Formula; Space group; Theory; D_calc [g/cm3]; Nearest-neighbor distance averaged over all atoms [Å]; Lattice constant a [Å]; Cell length b [Å]; c-axis lattice parameter [Å]; ⟨d_NN⟩ (B site, 9-fold coordination) [Å]; observed
titanium boride TiB; Pnma; DFT (PBEsol); 4.686; 2.069; 6.057; 3.034; 4.527; 2.242; density = 4.565 g/cm³ (X-ray density), a = 6.14, c = 4.57 Å (polycrystal, Debye-Scherrer X-ray powder diffraction, on the paper's own axes)